DFT results

crystal, space group, system, functional, remark, result, measured
Hf2TaC3, P-3m1, -, PET-OMAD-S (machine-learned potential), -, shear modulus (VRH average) 173.5 GPa; Young's modulus E in the Hill approximation 424.3 GPa; elastic stiffness constant C11 476.1 GPa; elastic stiffness constant C12 128.6 GPa; elastic stiffness constant C13 162.0 GPa; elastic stiffness constant C33 439.2 GPa, -
SnSi3, P-4m2, under biaxial strain of -0.75% in the (001) plane, r2SCAN, -, volume 23.2 Å3/atom, -
CsSn2I5, Cmmm, -, r2SCAN, -, high-frequency dielectric constant 8.42, -
L10 CuNi, -, +3% axial strain along [100] at fixed cross-section, PBEsol, -, lowest zone-center optical phonon frequency (negative if imaginary) 191.8 cm-1, -
Re2C, P63/mmc, -, r2SCAN, -, K_0 425 GPa, "bulk modulus = 375 GPa (single crystal, single-crystal XRD under compression)"
Cs2ZrMo(CN)6, Fm-3m, -, r2SCAN, -, computed lowest direct bandgap 1.27 eV, -
W2PtAl5, P4/mmm, -, PBEsol, -, electronic density of states near the Fermi level (within about 0.2 eV) 0.530 states/eV per atom; shear modulus (VRH average) 72.18 GPa; Young's modulus E in the Hill approximation 190.1 GPa; elastic stiffness constant C11 252.4 GPa; elastic stiffness constant C12 168.3 GPa; elastic stiffness constant C13 113.4 GPa, -
Cs2SiAs2, Ibam, -, r2SCAN, -, crystal density 4.08 g/cc; energy relative to competing phases -111 meV per atom; atomisation energy per atom 2.96 eV/atom, -
zincblende zinc monosulfide, -, under biaxial strain of +1.2% in the (001) plane, PBEsol, -, volume 19.3 Å3/atom, unstrained ZnS (F-43m): volume = 19.78 Å³/atom (diffraction)
lithium magnesium germanate, P4122, -, r2SCAN, -, hydrogenic donor binding energy 50.31 meV; donor Bohr radius 9.6 Å; effective static dielectric constant seen by a point charge 14.8, -
yttrium monoantimonide, P63/mmc, -, r2SCAN, -, K_0 63 GPa, YSb (Fm-3m): bulk modulus = 58 GPa
CaCd2P2, P-3m1, -, PET-OMAD-S (machine-learned potential), without LO-TO splitting, highest Γ-point phonon frequency 249 cm-1, -
RbBa3(N3)Te3, P2/m, -, r2SCAN, -, crystal density 4.31 g/cc; energy relative to competing phases 19 meV per atom; atomisation energy per atom 4.13 eV/atom, -
barium boride, Pm-3m, -, PET-OMAD-S (machine-learned potential), -, shear modulus (VRH average) 147.7 GPa; Young's modulus E in the Hill approximation 332.2 GPa; elastic stiffness constant C11 387.1 GPa; elastic stiffness constant C12 27.88 GPa; elastic stiffness constant C44 129.5 GPa; Poisson's ratio ν_H in the Hill approximation 0.125, Young's modulus = 385 GPa (CaB6 type)
RhSn, Pnma, -, PBEsol, -, net spin moment 0.00 μB per atom, -
CrZn, Pm-3m, -, PBE, -, E_form 0.22 eV/atom, -
NaVF3, Pnma, -, r²SCAN+U, -, E_form -3.01 eV/atom, -
bcc wolfram, -, -, r2SCAN, -, electronic density of states near the Fermi level (within about 0.4 eV) 0.433 states/eV per atom, -
Cs3P2Br9, R3m, -, r²SCAN+rVV10, -, crystal density 4.27 g/cc; atomisation energy per atom 2.76 eV/atom, -
TaWSe, P4/nmm, -, r2SCAN, -, volume 18.9 Å3/atom, -
silver gallium germanium sulfide, I-4, -, "r²SCAN, static, by perturbation theory", -, powder-averaged static SHG coefficient 17.38 pm/V; static SHG d_max (parallel polarizations) 23.74 pm/V, -
zinc orthosilicate, I-42d, -, r2SCAN, -, crystal density 4.67 g/cc; energy relative to competing phases 15 meV per atom; atomisation energy per atom 4.96 eV/atom, "Zn2SiO4 (willemite, R-3): density = 4 g/cm³"
cobalt monoboride, Pm-3m, -, PBEsol, -, volume 7.4 Å3/atom, CoB (Pnma): volume = 7.86 Å³/atom (diffraction)
ThNbN3, R3c, -, r2SCAN, -, crystal density 9.09 g/cc; atomisation energy per atom 6.94 eV/atom, -
stronalsite (Na2SrAl4Si4O16), -, -, r2SCAN, -, optical dielectric constant calculated with r2SCAN 2.46, -
LuRu2Si2, I4/mmm, in the unit cell of LaRu2Si2, PBE, -, electronic density of states near the Fermi level (within about 0.2 eV) 0.516 states/eV per atom, -
MgCNi3, Pm-3m, at 3 GPa, r2SCAN, -, computed band-gap energy 0.00 eV, "MgCNi3 (Pm-3m) at ambient pressure: band gap = 0 eV (a metal, no gap)"
AgCu2Ge, Fm-3m, -, PBEsol, -, lowest zone-center optical phonon frequency (negative if imaginary) 127.0 cm-1, -
Rb2TeSe2, Cmc21, -, r²SCAN+rVV10, -, mean refractive index change per unit pressure 152.75 10⁻³ per GPa; highest photoelastic stress coefficient 151.39 per TPa; max. AOFM for longitudinal acoustic waves 857.2 10⁻¹⁵ s³/kg; Brillouin figure (n⁷p²/ρv)_max 18856.7 10⁻⁹ m² s/kg, -
palladium(II) selenite, P21/m, -, HSE06, -, computed lowest direct bandgap 3.22 eV, -
CsSn2Br5, I4/mcm, -, r2SCAN, or more, electron effective mass in the heaviest direction 50 m_e, -
HfGeO4, I41/a, -, HSE06, -, computed lowest direct bandgap 6.31 eV, -